{"compound": "h-FeScO3", "method": "hybrid DFT (HSE06)", "calculated Eg (direct) [eV]": 3.03}
{"compound": "ordered V3Sn0.5Si0.5", "space_group": "Pm-3", "method": "DFT (r2SCAN)", "incompressibility [GPa]": 186}
{"compound": "delafossite LaCuO2", "space_group": "R-3m", "method": "rev-vdW-DF2", "lattice parameter along the a axis [Å]": 3.841, "cell parameter along the c axis [Å]": 16.984, "expt.": "a = 3.83, c = 17.1 Å (diffraction)"}
{"compound": "CsAuS3", "space_group": "C2/c", "method": "hybrid DFT (HSE06)", "crystal density [g/cm3]": 4.301, "average nearest-neighbour interatomic distance [Å]": 2.409, "lattice parameter along the a axis [Å]": 6.400, "b [Å]": 14.11, "cell parameter along the c axis [Å]": 7.665, "β (conventional cell) [degrees]": 108.0}
{"compound": "YHf2P3", "space_group": "P-3m1", "method": "DFT (r2SCAN)", "real permittivity ε′ at 633 nm": 1.1, "Im(ε) at 633 nm": 6.2}
{"compound": "PuFe2AsN", "space_group": "Cmcm", "method": "DFT (r2SCAN)", "local magnetic moment on Pu [Bohr magnetons]": -4.37, "local magnetic moment on Fe [Bohr magnetons]": 2.69, "local magnetic moment on As [Bohr magnetons]": 0.05, "local magnetic moment on N [Bohr magnetons]": 0.25}
{"compound": "Ba2Pt3Ga", "space_group": "Pmm2", "method": "DFT (r2SCAN)", "Drude plasma energy ħΩ_p [eV]": 3.18, "RMS Fermi velocity [×10⁵ m/s]": 4.48, "product of electrical resistivity ρ and carrier mean free path λ [×10⁻¹⁶ Ω m²]": 23.9, "ħω_p,min [eV]": 2.54, "maximum Drude plasma frequency [eV]": 3.61, "resistivity × MFP along the best axis [×10⁻¹⁶ Ω m²]": 19.4}
{"compound": "ScPtZn4", "space_group": "P6/mmm", "method": "DFT (r2SCAN)", "incompressibility [GPa]": 119}
{"compound": "Magnéli phase V5O9", "method": "DFT (r2SCAN)", "Curie temperature [K]": 498, "TMF [K]": 750, "TCW [K]": 704, "width of the magnon spectrum [meV]": 493, "expt.": "Curie-Weiss temperature -18 K (fit above the metal-insulator transition)"}
{"compound": "CsDyMnCl6", "space_group": "P312", "method": "r2SCAN+U+rVV10 shifted to the HSE06 gap", "remark": "4f levels left out", "E_onset (direct absorption, α = 1/μm) [eV]": 5.70, "calculated energy difference ΔE (absorption onset minus band gap) [eV]": 0.22, "E_onset (direct absorption, α = 10/μm) [eV]": 6.68, "absorption coefficient at 589 nm from direct transitions [per μm]": 0.00, "photovoltaic efficiency limit of a 0.5 μm film from direct optical transitions [%]": 0.0}
{"compound": "W3Se4S2", "space_group": "P-6m2", "system": "S on Se's site, site 2g at 0 0 0.4, in the growth that favours it most", "method": "r2SCAN+rVV10 with HSE06 band edges", "remark": "The perfect crystal gains by a distortion that a defect or a carrier set off in another calculation, so it is probably unstable at 0 K, and these numbers are for the undistorted form", "formation energy E_f of the defect with charge 0 for a Fermi level at the top of the valence band [eV]": -0.01}
{"compound": "NbB(010) (Cmcm)/RuGa2(111) (Fddd)", "method": "r2SCAN+rVV10", "shortest interfacial contact distance [Å]": 2.16, "interface dipole [eV]": -0.90}
{"compound": "NiAl(111) (Pm-3m) contact on AlNbO4(001) (C2/m)", "method": "r2SCAN+rVV10 with HSE06 band edges", "remark": "this method failed a lab check: a barrier's change between two metals on one substrate", "Schottky barrier Φn [eV]": 0.34, "Schottky barrier Φp [eV]": 4.78}
{"compound": "CaCoIrP2", "space_group": "I-4m2", "method": "DFT (r2SCAN)", "DOS(EF) [per eV per atom]": 0.33}
{"compound": "Ti2PtAs2", "space_group": "P63/mmc", "method": "DFT (r2SCAN)", "Drude plasma energy ħΩ_p [eV]": 1.91, "RMS Fermi velocity [×10⁵ m/s]": 2.66, "product of electrical resistivity ρ and carrier mean free path λ [×10⁻¹⁶ Ω m²]": 39.7, "ħω_p,min [eV]": 1.78, "maximum Drude plasma frequency [eV]": 2.14, "resistivity × MFP along the best axis [×10⁻¹⁶ Ω m²]": 32.4}
{"compound": "Y3HfSb5", "space_group": "P63/mcm", "method": "r2SCAN+rVV10", "ΔEf [eV/atom]": -1.0}
{"compound": "Ni (nickel)", "space_group": "Fm-3m", "method": "DFT (r2SCAN)", "lattice parameter along the a axis [Å]": 3.477, "expt.": "a = 3.52 Å"}
{"compound": "ZrNbSb", "space_group": "I4/mmm", "method": "DFT (r2SCAN)", "G-modulus [GPa]": 42.8, "Young's modulus E [GPa]": 116, "Poisson's ratio (μ)": 0.35, "crystal density [g/cm3]": 7.99, "B [GPa]": 132, "universal anisotropy index A^U": 4.2}
{"compound": "Ba5Ta2O9Cl2", "space_group": "P63/mmc", "method": "DFT (r2SCAN)", "electron density-of-states effective mass [m_0]": 0.78, "NC (300 K) [cm⁻³]": 1.7e+19, "spacing of the two lowest CBs [eV]": 0.00, "effective mass of holes [m_0]": 3.3, "hole density-of-states effective mass [m_0]": 3.7, "NV (300 K) [cm⁻³]": 1.8e+20}
{"compound": "Ba4In2Te2Se5", "space_group": "P4/mbm", "system": "interstitial hydrogen atom (H_{i}), in the growth limit that most favours this defect", "method": "r2SCAN+rVV10 with HSE06 band edges", "formation energy (EF = Eg/2) [eV]": 1.36}
{"compound": "GeSe on SnSb2Te4", "method": "r2SCAN+rVV10", "areal binding energy [meV/Å^2]": 19.03, "vertical distance between the layers [Å]": 3.304, "interface dipole [eV]": 0.035}
{"compound": "calomel (mercury monochloride)", "method": "r2SCAN+rVV10", "convex hull distance ΔE_hull [meV atom⁻¹]": 0.0, "cohesive energy per atom [eV/atom]": 1.77, "crystal density [g/cm3]": 7.32, "formation energy E_f calculated with spin–orbit coupling (SOC) [eV/atom]": -0.729, "expt.": "cohesive energy 631.21 kJ/mol for Hg2Cl2, or 1.6355 eV per atom (enthalpy of atomisation at 298 K), density 7.15 g/cm³ (298 K), formation enthalpy -265.22 kJ/mol for Hg2Cl2 (298 K)"}
{"compound": "Lu2Ge2O7 (lutetium digermanate)", "space_group": "C2/m", "system": "holes", "method": "r2SCAN + SOC", "remark": "The holes are so heavy that they may hop rather than move in bands, which the calculation assumes", "maximum power factor per unit relaxation time (PF/τ) at 300 K [×10¹⁰ W/(m K² s)]": 12, "maximum power factor per unit relaxation time (PF/τ) at 600 K [×10¹⁰ W/(m K² s)]": 12, "maximum power factor per unit relaxation time (PF/τ) at 900 K [×10¹⁰ W/(m K² s)]": 12}
{"compound": "CsSm(CO3)2", "space_group": "C2/c", "system": "O vacancy, site 8f at 0.24 0.47 0.37, in the growth that favours it most", "method": "r2SCAN with HSE06 band edges", "remark": "further charges may be stable", "formation energy E_f of the defect with charge +2 for a Fermi level at the top of the valence band [eV]": -3.41, "formation energy E_f of the defect with charge +1 for a Fermi level at the top of the valence band [eV]": -0.61, "formation energy E_f of the defect with charge 0 for a Fermi level at the top of the valence band [eV]": 1.99, "formation energy E_f of the defect with charge -1 for a Fermi level at the top of the valence band [eV]": 7.48, "formation energy E_f of the defect with charge -2 for a Fermi level at the top of the valence band [eV]": 13.71}